Simulation summary

Q: What does PET-OMat-S (machine-learned potential) give for Al₂BP₃ [I4̄m2] (-0.5% [100] uniaxial strain)?
A: The Tr(κ_L)/3 at 300 K is 46.21 W m-1 K-1, the lattice thermal conductivity perpendicular to the c axis at 300 K is 50.46 W m-1 K-1 and the isotopically pure lattice thermal conductivity κ_pure at 300 K, averaged over x, y and z is 46.57 W m-1 K-1.

Task: estimate the DFT-PBEsol result for AlGa3P4 [P-43m].
Answer: Tr(κ_L)/3 at 300 K 54.91 W m-1 K-1 and isotopically pure lattice thermal conductivity κ_pure at 300 K, averaged over x, y and z 56.94 W m-1 K-1

Measurements on CaMgC2O6 (R-3) find a thermal conductivity of 5.1 W/(m K) (polycrystal, 308 K, measured on a machined disk). Measurements on CaMgC2O6 (dolomite, R-3) at ambient pressure find a thermal conductivity of 4.7 W/(m K) (single crystal, in the basal plane, 298 K) and a thermal conductivity of 4.3 W/(m K) (single crystal, along c, 298 K).
Q: What does PET-MAD-S 1.6 (machine-learned potential) give for dolomite CaMgC₂O₆ (3 GPa)?
A: The Tr(κ_L)/3 at 300 K is 7.648 W m-1 K-1, the lattice thermal conductivity perpendicular to the c axis at 300 K is 8.055 W m-1 K-1, the κ_L,c(300 K) is 6.835 W m-1 K-1 and the isotopically pure lattice thermal conductivity κ_pure at 300 K, averaged over x, y and z is 7.702 W m-1 K-1.

Q: What does PET-OMat-S+D3(BJ) (machine-learned potential) give for β-zirconium nitride chloride (6 GPa)?
A: The Tr(κ_L)/3 at 300 K is 15.69 W m-1 K-1, the lattice thermal conductivity perpendicular to the c axis at 300 K is 21.09 W m-1 K-1, the κ_L,c(300 K) is 4.895 W m-1 K-1 and the isotopically pure lattice thermal conductivity κ_pure at 300 K, averaged over x, y and z is 16.87 W m-1 K-1.

Task: estimate the PET-OMAD-S (machine-learned potential) result for Be₄TeS₃ [P4̄3m].
Answer: Tr(κ_L)/3 at 300 K 46.78 W m-1 K-1 and isotopically pure lattice thermal conductivity κ_pure at 300 K, averaged over x, y and z 53.41 W m-1 K-1

Task: estimate the PET-OMat-S (machine-learned potential) result for 3R-copper scandium oxide.
Answer: Tr(κ_L)/3 at 300 K 22.90 W m-1 K-1, lattice thermal conductivity perpendicular to the c axis at 300 K 15.82 W m-1 K-1, κ_L,c(300 K) 37.06 W m-1 K-1 and isotopically pure lattice thermal conductivity κ_pure at 300 K, averaged over x, y and z 23.53 W m-1 K-1

Measurements on SrF2 (cubic, Fm-3m) at ambient pressure find a thermal conductivity of 8.3 W/(m K) (single crystal, 300 K).
Q: What does PET-OMAD-S (machine-learned potential) give for cubic strontium fluoride (15 GPa)?
A: The Tr(κ_L)/3 at 300 K is 28.52 W m-1 K-1 and the isotopically pure lattice thermal conductivity κ_pure at 300 K, averaged over x, y and z is 28.66 W m-1 K-1.

Measurements on BAs (zincblende, F-43m) at ambient pressure find a thermal conductivity of 1180 W/(m K) (single crystal, 298 K, isotopically pure 11B, highest of many spots, time-domain thermoreflectance).
Task: estimate the DFT-PBEsol result for c-boron arsenide (5 GPa).
Answer: Tr(κ_L)/3 at 300 K 1215 W m-1 K-1 and isotopically pure lattice thermal conductivity κ_pure at 300 K, averaged over x, y and z 1388 W m-1 K-1

Task: estimate the PET-OMat-S (machine-learned potential) result for Sr2ZnN2 [I4/mmm] (at 20 GPa).
Answer: Tr(κ_L)/3 at 300 K 13.28 W m-1 K-1, lattice thermal conductivity perpendicular to the c axis at 300 K 12.67 W m-1 K-1, κ_L,c(300 K) 14.49 W m-1 K-1 and isotopically pure lattice thermal conductivity κ_pure at 300 K, averaged over x, y and z 13.73 W m-1 K-1

Q: What does PET-OMat-S (machine-learned potential) give for defect chalcopyrite CdAl2S4 [I-4]?
A: The Tr(κ_L)/3 at 300 K is 6.161 W m-1 K-1, the lattice thermal conductivity perpendicular to the c axis at 300 K is 6.167 W m-1 K-1, the κ_L,c(300 K) is 6.147 W m-1 K-1 and the isotopically pure lattice thermal conductivity κ_pure at 300 K, averaged over x, y and z is 6.281 W m-1 K-1.

Q: What does PET-OMat-S (machine-learned potential) give for rhombohedral aluminum carbide?
A: The Tr(κ_L)/3 at 300 K is 23.12 W m-1 K-1, the lattice thermal conductivity perpendicular to the c axis at 300 K is 24.50 W m-1 K-1, the κ_L,c(300 K) is 20.36 W m-1 K-1 and the isotopically pure lattice thermal conductivity κ_pure at 300 K, averaged over x, y and z is 23.17 W m-1 K-1.

Experiment gives unstrained ZnSe (F-43m) a thermal conductivity of 0.19 W/(cm K), or 19 W/(m K) (298 K) and a thermal conductivity of 18 W/(m K) (300 K, CVD material).
Q: What does PET-OMat-S (machine-learned potential) give for zinc-blende ZnSe (-2.4% [001] uniaxial strain)?
A: The Tr(κ_L)/3 at 300 K is 15.85 W m-1 K-1, the lattice thermal conductivity perpendicular to the c axis at 300 K is 15.87 W m-1 K-1, the κ_L,c(300 K) is 15.82 W m-1 K-1 and the isotopically pure lattice thermal conductivity κ_pure at 300 K, averaged over x, y and z is 16.68 W m-1 K-1.

Q: What does DFT-PBEsol give for antifluorite sodium telluride (remark: doubtful)?
A: The Tr(κ_L)/3 at 300 K is 3.698 W m-1 K-1 and the isotopically pure lattice thermal conductivity κ_pure at 300 K, averaged over x, y and z is 3.734 W m-1 K-1.

As measured, BN (F-43m) has a thermal conductivity of 6 W/(cm K) (cubic, polycrystal).
Task: estimate the DFT-PBEsol result for c-boron nitride.
Answer: Tr(κ_L)/3 at 300 K 888.2 W m-1 K-1 and isotopically pure lattice thermal conductivity κ_pure at 300 K, averaged over x, y and z 1874 W m-1 K-1

Task: estimate the PET-OMAD-S (machine-learned potential) result for SrZn2N2 [P-3m1].
Answer: Tr(κ_L)/3 at 300 K 8.649 W m-1 K-1, lattice thermal conductivity perpendicular to the c axis at 300 K 8.492 W m-1 K-1, κ_L,c(300 K) 8.963 W m-1 K-1 and isotopically pure lattice thermal conductivity κ_pure at 300 K, averaged over x, y and z 8.875 W m-1 K-1

Task: estimate the PET-MAD-S 1.6 (machine-learned potential) result for Al₂BAs₃ [I4̄m2].
Answer: Tr(κ_L)/3 at 300 K 59.98 W m-1 K-1, lattice thermal conductivity perpendicular to the c axis at 300 K 67.42 W m-1 K-1 and isotopically pure lattice thermal conductivity κ_pure at 300 K, averaged over x, y and z 60.51 W m-1 K-1

Q: What does PET-MAD-S 1.6 (machine-learned potential) give for Ga3AlN4 [P3m1]?
A: The Tr(κ_L)/3 at 300 K is 143.8 W m-1 K-1, the lattice thermal conductivity perpendicular to the c axis at 300 K is 162.7 W m-1 K-1, the κ_L,c(300 K) is 106.0 W m-1 K-1 and the isotopically pure lattice thermal conductivity κ_pure at 300 K, averaged over x, y and z is 159.2 W m-1 K-1.

Experimentally, GaP (F-43m) has a thermal conductivity of 77 W/(m K) (300 K, handbook value).
Task: estimate the DFT-PBEsol result for zinc-blende GaP [F-43m].
Answer: Tr(κ_L)/3 at 300 K 101.5 W m-1 K-1 and isotopically pure lattice thermal conductivity κ_pure at 300 K, averaged over x, y and z 113.2 W m-1 K-1

Q: What does PET-OMat-S (machine-learned potential) give for Ga3NP2 [I-4m2] (-0.75% biaxial strain in the (001) plane)?
A: The Tr(κ_L)/3 at 300 K is 30.39 W m-1 K-1, the lattice thermal conductivity perpendicular to the c axis at 300 K is 31.95 W m-1 K-1 and the isotopically pure lattice thermal conductivity κ_pure at 300 K, averaged over x, y and z is 31.30 W m-1 K-1.

When Si0.75Ge0.25 (alloy, amorphous) is measured, the thermal conductivity is 0.76 W/(m K) (298 K, cross-plane, sputtered film), the thermal conductivity is 0.76 W/(m K) (film, differential 3-omega) and the thermal conductivity is 0.76 W/(m K) (298 K, sputtered film, out-of-plane).
Q: What does PET-OMat-S (machine-learned potential) give for GeSi₃ [P3m1] (+1.6% (0001) biaxial strain)?
A: The Tr(κ_L)/3 at 300 K is 59.38 W m-1 K-1, the lattice thermal conductivity perpendicular to the c axis at 300 K is 66.02 W m-1 K-1, the κ_L,c(300 K) is 46.11 W m-1 K-1 and the isotopically pure lattice thermal conductivity κ_pure at 300 K, averaged over x, y and z is 66.27 W m-1 K-1.

Task: estimate the PET-OMAD-S (machine-learned potential) result for SrMg₂Sb₂ [P3̄m1].
Answer: Tr(κ_L)/3 at 300 K 5.573 W m-1 K-1, lattice thermal conductivity perpendicular to the c axis at 300 K 5.579 W m-1 K-1, κ_L,c(300 K) 5.560 W m-1 K-1 and isotopically pure lattice thermal conductivity κ_pure at 300 K, averaged over x, y and z 5.645 W m-1 K-1

Task: estimate the DFT-PBEsol result for lithium niobite (LiNbO₂) (remark: doubtful).
Answer: Tr(κ_L)/3 at 300 K 21.60 W m-1 K-1, lattice thermal conductivity perpendicular to the c axis at 300 K 29.85 W m-1 K-1, κ_L,c(300 K) 5.117 W m-1 K-1 and isotopically pure lattice thermal conductivity κ_pure at 300 K, averaged over x, y and z 21.96 W m-1 K-1

When CdS (phase not stated) is measured, the thermal conductivity is 20 W/(m K) (along c, 300 K, impurities at least 1e16 cm-3). When unstrained CdS (P63mc) is measured, the thermal conductivity is 15.9 W/(m K) (287 K). When unstrained CdS (greenockite, P63mc) is measured, the thermal conductivity is 14 W/(m K) (in the basal plane).
Task: estimate the PET-OMat-S+D3(BJ) (machine-learned potential) result for zinc-blende cadmium sulphide [F4̄3m] (+3.6% [111] uniaxial strain).
Answer: Tr(κ_L)/3 at 300 K 15.70 W m-1 K-1, lattice thermal conductivity perpendicular to the c axis at 300 K 14.57 W m-1 K-1, κ_L,c(300 K) 17.96 W m-1 K-1 and isotopically pure lattice thermal conductivity κ_pure at 300 K, averaged over x, y and z 16.52 W m-1 K-1

Q: What does PET-OMat-S (machine-learned potential) give for CdZnSe₂ [P4̄m2] (4 GPa)?
A: The Tr(κ_L)/3 at 300 K is 6.207 W m-1 K-1, the lattice thermal conductivity perpendicular to the c axis at 300 K is 6.405 W m-1 K-1, the κ_L,c(300 K) is 5.808 W m-1 K-1 and the isotopically pure lattice thermal conductivity κ_pure at 300 K, averaged over x, y and z is 6.354 W m-1 K-1.